With DFT-PBEsol, we obtain for WZnBa2O6 (No. 225) a lattice constant a of 8.089 Å, a density of 7.778 g/cm³ and a mean distance to the nearest neighbour of 2.135 Å. When WZnBa2O6 (Fm-3m) is measured, a = 8.116 Å.